Calculated properties

YPt$_{7}$Si$_{2}$ in No. 139 / DFT (r2SCAN) / energy above hull 0.0 meV/atom / cohesive energy 6.24 eV/atom / states at Fermi level 0.27 per eV per atom / unenhanced Sommerfeld coefficient 6.3 mJ/(mol K²) / density 15.52 g/cm³ / formation energy with spin-orbit coupling -0.871 eV/atom
BaPd$_{2}$In$_{2}$ in No. 12 / DFT (r2SCAN) / energy above hull 25 meV/atom / cohesive energy 3.68 eV/atom / states at Fermi level 0.49 per eV per atom / unenhanced Sommerfeld coefficient 5.75 mJ/(mol K²) / density 7.62 g/cm³
SrAgCu$_{2}$F$_{8}$ in No. 82 / DFT (r2SCAN) / energy above hull 105 meV/atom / cohesive energy 3.84 eV/atom / states at Fermi level 0.46 per eV per atom / unenhanced Sommerfeld coefficient 13.0 mJ/(mol K²) / density 5.08 g/cm³
Mn$_{6}$Fe$_{7}$ in No. 166 / DFT (r2SCAN) / energy above hull 35 meV/atom / cohesive energy 3.97 eV/atom / states at Fermi level 0.52 per eV per atom / unenhanced Sommerfeld coefficient 15.9 mJ/(mol K²) / density 7.17 g/cm³
BaNiPb$_{3}$ in No. 107 / PBEsol+DMFT / electronic heat capacity coefficient γ 4.920 mJ/(mol K²)
LaCo$_{2}$AsN in No. 63 / DFT (r2SCAN) / energy above hull 19 meV/atom / cohesive energy 4.95 eV/atom / states at Fermi level 0.53 per eV per atom / unenhanced Sommerfeld coefficient 6.30 mJ/(mol K²) / density 7.85 g/cm³
PdPt5B3 in C2/m / DFT (r2SCAN) / energy above hull 54 meV/atom / cohesive energy 5.92 eV/atom / states at Fermi level 0.30 per eV per atom / unenhanced Sommerfeld coefficient 6.30 mJ/(mol K²) / density 15.44 g/cm³ / formation energy with spin-orbit coupling -0.204 eV/atom
La3Pt8Ag in R3m / DFT (r2SCAN) / energy above hull 0.0 meV/atom / cohesive energy 6.02 eV/atom / states at Fermi level 0.57 per eV per atom / unenhanced Sommerfeld coefficient 16.2 mJ/(mol K²) / density 14.93 g/cm³ / formation energy with spin-orbit coupling -0.980 eV/atom
Sc$_{3}$Au$_{5}$ in No. 189 / DFT (r2SCAN) / energy above hull 88 meV/atom / cohesive energy 4.43 eV/atom / states at Fermi level 0.57 per eV per atom / unenhanced Sommerfeld coefficient 10.80 mJ/(mol K²) / density 12.11 g/cm³ / formation energy with spin-orbit coupling -0.819 eV/atom
yttrium orthoaluminate (YAlO$_{3}$) in No. 62 / a learned potential, quasi-harmonic to first order, at constant pressure, on a structure that the potential relaxed and DFT didn't / heat capacity at constant pressure at 300 K by a learned potential 90.5 J/(mol K) [experiment: heat capacity 91.3 J/(mol K) (298 K, quoted from Aggarwal et al.)]
Mg$_{3}$CuIn in No. 12 / DFT (r2SCAN) / energy above hull 52 meV/atom / cohesive energy 2.36 eV/atom / states at Fermi level 0.31 per eV per atom / unenhanced Sommerfeld coefficient 3.70 mJ/(mol K²) / density 4.12 g/cm³
Ti$_{2}$Ru$_{3}$Sn in No. 123 / DFT (r2SCAN) / energy above hull 91 meV/atom / cohesive energy 5.87 eV/atom / states at Fermi level 0.21 per eV per atom / unenhanced Sommerfeld coefficient 3.00 mJ/(mol K²) / density 9.52 g/cm³ / formation energy with spin-orbit coupling -0.618 eV/atom
NbCo$_{2}$ in No. 227 / PBEsol+DMFT / electronic heat capacity coefficient γ 13.050 mJ/(mol K²) [experiment: Sommerfeld coefficient 18.9 mJ/(mol K²) (MgCu2 type)]
La6Mg23Bi in Fm-3m / r²SCAN, quasi-harmonic to first order, at constant pressure, with the electrons' part, if any / heat capacity at constant pressure at 300 K by r2SCAN 735 J/(mol K)
double perovskite Ba2CoMoO6 / r²SCAN+U / isochoric heat capacity (50 K) 39 J/(mol K) / isochoric heat capacity (100 K) 98 J/(mol K) / isochoric heat capacity (200 K) 170 J/(mol K) / isochoric heat capacity (298 K) 203 J/(mol K) / isochoric heat capacity (600 K) 235 J/(mol K) / isochoric heat capacity (1000 K) 244 J/(mol K)
SrPd$_{2}$Ge in No. 62 / DFT (r2SCAN) / energy above hull 6 meV/atom / cohesive energy 4.20 eV/atom / states at Fermi level 0.39 per eV per atom / unenhanced Sommerfeld coefficient 3.72 mJ/(mol K²) / density 7.75 g/cm³
Ba$_{3}$AlN$_{3}$ in No. 176 / DFT (r2SCAN) / isochoric heat capacity (50 K) 51.8 J/(mol K) / isochoric heat capacity (100 K) 91.7 J/(mol K) / isochoric heat capacity (200 K) 130.2 J/(mol K) / isochoric heat capacity (298 K) 148.4 J/(mol K) / isochoric heat capacity (600 K) 166.6 J/(mol K) / isochoric heat capacity (1000 K) 171.5 J/(mol K)
Pd$_{6}$AgAl$_{2}$ in No. 69 / PBEsol+DMFT / electronic heat capacity coefficient γ 6.039 mJ/(mol K²)
Ti$_{3}$Ir$_{2}$ZnO in No. 227, element: Zn / r²SCAN, harmonic, at constant volume / harmonic heat capacity at 298 K by r2SCAN 157.5 J/(mol K)
Ti$_{2}$CSb in No. 166 / PBEsol+DMFT / electronic heat capacity coefficient γ 8.632 mJ/(mol K²)
MgNiPd$_{2}$ in No. 123 / PBEsol+DMFT / electronic heat capacity coefficient γ 35.288 mJ/(mol K²)
Pd3Sn with Ni on 5 of 15 Pd sites / DFT (r2SCAN) (remark: it fails the test of stability) / volume change on forming from the elements -12.0 % / heat of formation -0.374 eV/atom / energy above competing phases 0.060 eV/atom
ordered CuS$_{0.5}$Te$_{0.5}$ in No. 115, (100) biaxial strain, ε = +0.8% / PBEsol+DMFT / electronic heat capacity coefficient γ 2.572 mJ/(mol K²)
WMoO4 in P-1 / DFT (r2SCAN) / energy above hull 0.0 meV/atom / cohesive energy 6.28 eV/atom / states at Fermi level 0.18 per eV per atom / unenhanced Sommerfeld coefficient 2.52 mJ/(mol K²) / density 8.59 g/cm³ / formation energy with spin-orbit coupling -2.109 eV/atom